Q: What does r2SCAN with HSE06 band edges give for a vacant P site (VP) in CaAgP (space group P6̄2m) (Wyckoff position 1a at (0, 0, 0), chemical potentials most favourable to the defect)?
A: The energy of defect formation with the Fermi level at the gap centre is 1.27 eV.

Task: estimate the r2SCAN+U result for MgCoGe₂O₆ (space group P1̄) (600 K).
Answer: 100 × F_cubic/F_harmonic at classical thermal displacements 22, four-phonon percentage of the total scattering rate of heat-carrying phonons 7 and off-diagonal contribution to lattice thermal conductivity in percent 12

Task: estimate the r²SCAN result for Cd₂OS (space group Cmc2₁).
Answer: Fröhlich α (electrons) 0.530, electron polaron binding energy E_p 22 meV, polaron-renormalized electron effective mass 0.13 m0, α_h 1.71, polaron binding energy for holes 72 meV and hole-polaron mass m_pol 1.3 m0

Q: What does HSE06 give for LaCo₂Ga₂B (space group P4/mmm)?
A: The wavenumber of the lowest-lying optical phonon at the Brillouin zone centre (negative if imaginary) is 112.2 cm^-1.

Task: estimate the r²SCAN result for Sr₃Sn₂As₄ (space group P2₁/c).
Answer: r²SCAN energy gap without spin-orbit interaction 0.94 eV

Task: estimate the r²SCAN result for Ba3CeHf2O9 (space group P-3m1).
Answer: 5p orbital population per Ba atom (occupied states) 5.9, Ba 5p-band center vs. VBM (occupied states) -10.88 eV, 5d orbital population per Ce atom (occupied states) 1.6, Ce 5d-band center vs. VBM (occupied states) -2.44 eV, 4f orbital population per Ce atom (occupied states) 0.9 and Ce 4f-band center vs. VBM (occupied states) -1.10 eV

Task: estimate the r2SCAN+U result for Zn2Fe3RhO8 (space group R-3m) (at 300 K).
Answer: phonon frequency below which 50% of the heat is carried for a grain size of 100 nm 95 cm^-1 and phonon frequency below which 90% of the heat is carried for a grain size of 100 nm 236 cm^-1

Q: What does r²SCAN give for MgZrPt₂Zn₂ (space group P3̄m1)?
A: The lightness (L*) is 79, the CIELAB a* is 4, the CIELAB b* is 3 and the C* value in CIELAB color space is 5.

Q: What does the learned potential PET-MAD, at its own relaxed structure and not DFT's give for BaMg₂ (space group P4/nmm)?
A: The mean atomic volume of the MLFF-optimized structure is 37.77 Å3/atom, the ML-potential energy of formation for structures optimised with the same potential is -0.058 eV/atom and the ML-potential decomposition energy (negative if stable, all structures relaxed with the same potential) is 74 meV/atom.
Experiment gives BaMg2 (P63/mmc) a volume of 34.16 Å³/atom (diffraction). Experiment gives BaMg2 (β) a formation enthalpy of -6.3 kJ/mol.

Task: estimate the r2SCAN+rVV10 result for amorphous Sb51Te49 (remark: a learned potential made the glass).
Answer: mass density ρ_m 5.916 g/cm^3, Young's modulus of elasticity 24.228 GPa, mean coordination number (MCN) 2.753, average bond length 2.905 angstrom and formation energy per atom 0.026 eV/atom

Task: estimate the r2SCAN+U result for the (112̄0) KCoP₃O₉ surface (space group P6̄c2) (outermost layer 2 O (out of 5 O), subsurface half a plane of P₂O₄, O, P, 3 O (out of 5 O) and P, from the bulk band edges).
Answer: surface electron affinity 2.36 eV

Task: estimate the HISS result for the (11-20) surface of CaZnPH (space group P63mc) (6.0 Å film).
Answer: calculated bandgap energy 2.20 eV

Task: estimate the r2SCAN+rVV10 result for the (110) Cu₂CdGeTeSe₃ surface (space group Cm) (outermost layer half a plane of Te, subsurface Cd, from the bulk band edges).
Answer: valence band maximum below the vacuum level 4.52 eV

Q: What does r²SCAN give for Sc₃Au₂Zn₄ (space group C2/m)?
A: The imaginary part of the interband dielectric function at 3 eV is 8.6 and the imaginary part of the interband dielectric function at 5 eV is 9.8.

Q: What does r2SCAN+U give for Cu₂InCrO₄ (space group P3̄m1) (600 K)?
A: The median heat-carrier MFP is 79 nm, the median velocity of the phonons responsible for heat conduction is 3.3 km/s and the median heat-carrier lifetime is 20 ps.

Q: What does MS-B86bl give for a film, in (110) orientation, of Au₃Sn₂Sb (approximately 13 Å thick, indexed in the ordered unit cell, with In on the outermost Sn sites)?
A: The workfunction is 4.14 eV.

Task: estimate the r²SCAN result for ScNi₄Bi (space group F4̄3m).
Answer: shortest Ni–Ni distance 2.44 angstrom, closest Ni–Bi contact distance 2.88 angstrom and closest Sc–Ni contact distance 2.88 angstrom

Task: estimate the HSE06 result for a Cu-on-Sr antisite defect (CuSr) in SrCuSb (space group P6₃/mmc).
Answer: (0/1−) thermodynamic transition level above the valence band edge 0.00 eV and (0/1−) thermodynamic transition level below the conduction band edge 0.40 eV

Task: estimate the r2SCAN+rVV10 result for P-4m2 InGaP2(112) [zincblende (110)] on I-42d ZnSnAs2(110), fit 3.
Answer: W_sep 1.66 J m⁻², shortest cross-interface distance d_min 2.35 angstrom and interface dipole Δ 0.04 eV

Task: estimate the PBEsol result for RaSb₂O₆ (space group P3̄1m).
Answer: atomic volume 16.3 Å3/atom

Q: What does r2SCAN+rVV10 give for K4AgBr5 (space group I4)?
A: The atomic volume is 32.4 Å3/atom.

Q: What does r²SCAN give for Pd₂Ag₃ (space group P4/mmm)?
A: The unscreened Drude plasma energy is 6.00 eV, the unscreened plasma energy (minimum over polarisation directions) is 5.94 eV, the −ε′/ε″ (633 nm) is 0.54, the total solar absorptance of an opaque surface is 34 %, the light transmittance τ_v of a 10 nm layer is 31 % and the energy width ΔE of the hyperbolic window is 0.00 eV.

Task: estimate the WC result for MgAl₂Se₄ (space group I4̄2m).
Answer: formation energy per atom -0.95 eV/atom

Task: estimate the r²SCAN result for Al₂GeSe (space group I4̄2d).
Answer: atomic volume 23.7 Å3/atom

Task: estimate the r2SCAN shifted to the HSE06 gap result for AgPuF₆ (space group P3̄1c).
Answer: refractive index n (λ → ∞) 1.95, ion-clamped dielectric constant 3.78, refractive index n (λ = 589 nm) 2.84, long-wavelength Δn 0.167, birefringence value (Δn) at λ = 589 nm 0.599 and E_onset (direct absorption, α = 1/μm) 2.16 eV

Q: What does r2SCAN + SOC give for InNbF₆ (space group R3̄)?
A: The r²SCAN energy gap with spin-orbit interaction is 3.03 eV.

Q: What does r²SCAN give for Ba₃Ir₂H₁₂ (space group P3̄m1)?
A: The 5p orbital population per Ba atom (occupied states) is 6.0, the Ba 5p-band center vs. VBM (occupied states) is -11.41 eV, the 5d orbital population per Ir atom (occupied states) is 8.2, the Ir 5d-band center vs. VBM (occupied states) is -1.07 eV, the 1s orbital population per H atom (occupied states) is 1.3 and the H 1s-band center vs. VBM (occupied states) is -2.20 eV.

Task: estimate the r²SCAN result for Ta₅Ga₂As (space group Fmmm).
Answer: mean interband ε″ (800–2500 nm) 37

Q: What does r2SCAN + SOC give for mobile holes (h⁺) in BiTaO₄ (space group I4₁/a)?
A: The 900 K Seebeck coefficient when doped to 1e+18 carriers per cubic centimeter is 790 μV K⁻¹, the 900 K Seebeck coefficient when doped to 1e+19 carriers per cubic centimeter is 592 μV K⁻¹, the 900 K Seebeck coefficient when doped to 1e+20 carriers per cubic centimeter is 393 μV K⁻¹ and the 900 K Seebeck coefficient when doped to 1e+21 carriers per cubic centimeter is 198 μV K⁻¹.

Task: estimate the r²SCAN result for Mn2Pd2Be (space group Immm).
Answer: mass per unit volume 8.05 g/cm^3, cohesive energy E_c 3.92 eV/atom and N(E_F) 0.407 per eV per atom

Q: What does r2SCAN+rVV10 give for CoBr₂ (space group Pnnm)?
A: The mass per unit volume is 5.23 g/cm^3, the decomposition energy ΔE_d (compound minus competing phases) is 55 meV/atom and the cohesive energy E_c is 3.22 eV/atom.
Experimentally, CoBr2 (C6, P-3m1) has a density of 4.849 g/cm³. Experimentally, CoBr2 (P-3m1) has a cohesive energy of 3.1 eV per atom.

Q: What does r²SCAN give for Zr₄FeAl (space group P4/mcc)?
A: The shortest Al–Al distance is 2.68 angstrom, the shortest Fe–Fe distance is 2.68 angstrom and the closest Zr–Fe contact distance is 2.78 angstrom.